| Compound | Space group | System | Method | Volume [Å³/atom] | experimental value |
|---|---|---|---|---|---|
| Zr2SnPtS8 | P3m1 | - | r2SCAN+rVV10 | 22 | - |
| zincblende BP | F-43m | +2% [110] uniaxial strain | PBE0 | 12 | unstrained BP (F-43m): volume 11.68 Å³/atom (diffraction) |